Computed values

| Crystal | Symmetry | System | experimental value | Method | Remark | Result |
|---|---|---|---|---|---|---|
| Br4Cl2Cs2Ir | I4/mmm, #139 | - | - | SevenNet-0 (machine-learned potential) | - | formation energy per atom -1.23 eV atom⁻¹ |
| InVO4 | P21/m | - | InVO4 (Cmcm): volume = 13.53 Å³/atom (diffraction) | r²SCAN | - | average volume per atom 10.4 Å³ per atom |
| RbK(O2)3 | C2/m | - | - | r2SCAN shifted to the HSE06 gap | - | nc(589 nm) 0.32; refractive index for 589 nm light polarised parallel to the b-axis 0.82; refractive index n at 589 nm for polarisation normal to (100) 2.99 |
| Fe4Pt3 | I4/mmm, #139 | - | - | GAM | - | magnetization M 1.88 μ_B/atom |
| Ag2Br8RbRe | P-1, #2 | - | - | r2SCAN+rVV10 | - | calculated energy gap 0.00 eV |
| lead monoxide (PbO) | Fm-3m, #225 | lattice fixed to that of BaO | unstrained PbO (phase not stated): bulk modulus = 23.1 GPa | optPBE-vdW | - | incompressibility 37 GPa |
| Cs2F7Pa | C2/c, #15 | - | - | r²SCAN | - | modulus of rigidity 13.6 GPa; E 36.1 GPa; Poisson's ratio 0.33; crystallographic density Dx 5.67 g/cm^3; bulk modulus B 34.9 GPa; universal anisotropy 0.64 |
| Fe6LuSn6 | P6/mmm, #191 | - | - | r2SCAN+DMFT at 600 K with a fixed double counting, paramagnetic | - | charge gap of the paramagnetic DMFT solution 0.0 eV; largest instantaneous local magnetic moment along one axis from DMFT 2.23 Bohr magnetons; local magnetic moment at long times in dynamical mean-field theory 1.60 Bohr magnetons |
| B4Nb3 | Immm, #71 | - | - | rev-vdW-DF2 | - | density of states within about 0.2 eV of the Fermi energy 0.296 states/eV per atom |
| amorphous Fe44Co27Ta17Nb12 | - | - | - | r²SCAN | a learned potential made the glass | harmonic cV at 100 K 0.182 kJ/(kg K); harmonic cV at 150 K 0.235 kJ/(kg K); harmonic cV at 200 K 0.261 kJ/(kg K); harmonic cV at 250 K 0.275 kJ/(kg K); harmonic cV at 300 K 0.283 kJ/(kg K); harmonic cV at 400 K 0.291 kJ/(kg K) |
| Fe4K7Te8 | Cc, #9 | - | - | r2SCAN+rVV10 | - | 5p orbital population per Te atom (occupied states) 5.0; centre of gravity of the occupied Te 5p states with respect to the top of the valence band -1.93 eV |
| GaLa3Se7Zn | P63, #173 | point defect V_La | - | HSE | further charges may be stable | (+/−) level relative to the valence band maximum 0.73 eV; (+/−) level's depth below the conduction band minimum 1.72 eV; (−/3−) level relative to the valence band maximum 0.83 eV; (−/3−) level's depth below the conduction band minimum 1.63 eV |